Computed values

Formula & Space group & System & Functional & Remark & Result & lab value \\
\hline
CsKMgPb & #129 & - & r2SCAN meta-GGA & - & density ρ 3.29 g/cm^3; cohesion energy 1.71 eV/atom; density of states at the Fermi level 0.69 per eV per atom & - \\
LiMn$_2$F$_6$ & #5 & - & r²SCAN+U & - & mean atomic volume 11.3 Å3/atom & - \\
LiBa$_2$Bi$_3$ & #107 & wavelength: 1064, thickness: 10 & DFT (PBE) & - & smallest eigenvalue of the plasma frequency tensor 0.42 eV; optical reflectivity at a wavelength of 1064 nm 72 %; localised surface plasmon Q factor (−ε$_1$/ε$_2$) for 1064 nm light 2.60; CIE 1976 lightness (L*) 66; color coordinate a* 2; color coordinate b* -13 & - \\
Sr$_2$ZnH$_6$ & #225 & - & r²SCANh & - & calculated bandgap 2.44 eV & - \\
Na$_2$CuO$_2$ & #71 & double counting: following, kelvin: 600 & PBEsol+DMFT at 600 K & - & proportion of states on the magnetic ions at the poorer edge of the DMFT band gap, defined as 0 if the gap is absent or set by a broad band 42 % & - \\
P$_4$S$_3$Se$_3$ & #8 & neutral S vacancy (2-fold site), 30-atom cell & PBE+D3(BJ) & - & average outward displacement of the defect's nearest neighbors -0.075 Å; maximum host-atom displacement 0.188 Å & - \\
molybdenum ditelluride (MoTe$_2$) & - & 2D sheet & HSE06@PBE & - & EA 3.37 eV & - \\
Ga$_3$P$_2$Sb & #119 & - & DFT (PBEsol) & - & second-order elastic constant C$_{33}$ 111.4 GPa; second-order elastic constant C$_{44}$ 51.12 GPa; polycrystalline Poisson's ratio ν (Hill average) 0.249; Vickers hardness H$_V$ from an empirical formula 6.432 GPa; isotropic aggregate V$_P$ 5.158 km s⁻¹; polycrystalline shear wave velocity 2.981 km s⁻¹ & - \\
cesium platinide (Cs$_2$Pt) & #194 & - & r2SCAN meta-GGA & - & density ρ 6.71 g/cm^3; cohesion energy 2.43 eV/atom & - \\
Ca3CdC4O12 & P-1 & - & MACE-MPA-0 (machine-learned potential) & - & heat of formation -2.21 eV/atom & - \\
AuCu3-type YIn3 & Pm-3m & - & rev-vdW-DF2 & - & lowest zone-centre optic mode frequency (negative when imaginary) 91.91 1/cm & - \\
LiCaAl$_4$ & #216 & - & r2SCAN meta-GGA & - & flat-surface solar absorptance 30 %; localised surface plasmon Q factor (−ε$_1$/ε$_2$) for 300 nm light 1.00; optical reflectivity at a wavelength of 300 nm 64 %; light transmittance τ$_v$ of a layer of thickness 10 nm under daylight illumination 32 %; reflectance contrast between polarisations at 300 nm 0 points & - \\
barium zinc tungstate (Ba$_2$ZnWO$_6$) & #225 & at 4 GPa & PET-OMat-S (machine-learned potential) & - & mean atomic volume 13.6 Å3/atom & Ba2ZnWO6 (Fm-3m) at ambient pressure: volume 13.37 Å³/atom (diffraction) \\
LiMgAs & F-43m & at 10 GPa & DFT (PBEsol) & without LO-TO splitting & highest-frequency Γ mode without LO–TO splitting 398 1/cm & - \\
K$_2$VAsO$_5$ & #28 & - & HSE06 hybrid DFT & - & calculated bandgap 1.01 eV & - \\
WMoO6 & Pm & - & r²SCAN+D4 & - & density ρ 6.24 g/cm^3; energy relative to the most stable decomposition products 51 meV/atom & - \\